Computed values

1. Mn4RhCo3 (I4/mmm), (100) surface, 4.0 Å film: DFT-PBEsol magnetic moment 1.87 μB/atom
2. CuNbO3 (#148): DFT-r2SCAN magnetic moment 0.00 μB/atom
3. full-Heusler Co2FeGa, under uniaxial strain of -1.5% in the [111] direction: DFT-r2SCAN magnetic moment 1.29 μB/atom [measured: unstrained Co2FeGa (Fm-3m): saturation moment per atom 1.292 μB]
4. Ga2MnO8Sb (#65): DFT-PBEsol magnetic moment 0.17 μB/atom
5. Cu2Mg3O12P3 (#15): r2SCAN+U magnetic moment 0.00 μB/atom
6. In2SeTe2 (#44): r2SCAN+rVV10 magnetic moment 0.00 μB/atom
7. Ag3Cl2F6Pt (#12): DFT-r2SCAN magnetic moment 0.04 μB/atom
8. CrP2V (#164): DFT-r2SCAN magnetic moment 0.00 μB/atom
9. Se4Ti3 (#176): DFT-r2SCAN magnetic moment 0.01 μB/atom
10. Ni2BiS (Pmma): DFT-r2SCAN magnetic moment 0.00 μB/atom
11. CaCl6TlU (#163): r2SCAN+U magnetic moment 0.33 μB/atom
12. Ag3Br2Cl6U (#12): r2SCAN+U magnetic moment 0.08 μB/atom
13. BaBiKO6W (#216): DFT-r2SCAN magnetic moment 0.00 μB/atom
14. AsCaO5V (#4): DFT-r2SCAN (remark: the magnetic order is undecided) magnetic moment 0.25 μB/atom
15. BaIrSr4 (#15): DFT-r2SCAN magnetic moment 0.08 μB/atom
16. Au2TaV2 (#139): DFT-r2SCAN magnetic moment 0.00 μB/atom
17. YMn2AlO2(BO3)2 (Pc): r2SCAN+U magnetic moment 0.00 μB/atom
18. LiV3O6 (P1): r2SCAN+U magnetic moment 0.00 μB/atom
19. AgLa6Mg (#139): DFT-r2SCAN magnetic moment 0.00 μB/atom
20. Na2UO4 (P4/mmm): r2SCAN+rVV10 magnetic moment 0.00 μB/atom
21. Ca2LaO6Ru (#2), lattice parameters set to Ba2LaRuO6 values: B3PW91 magnetic moment 0.30 μB/atom
22. C5Ga4Nb2 (#166): DFT-r2SCAN magnetic moment 0.00 μB/atom
23. RhCo5Ni4 (P3m1), -1.5% biaxial strain in the (0001) plane: DFT-PBEsol magnetic moment 1.13 μB/atom
24. Li2OsO4 (P-1): DFT-r2SCAN magnetic moment 0.00 μB/atom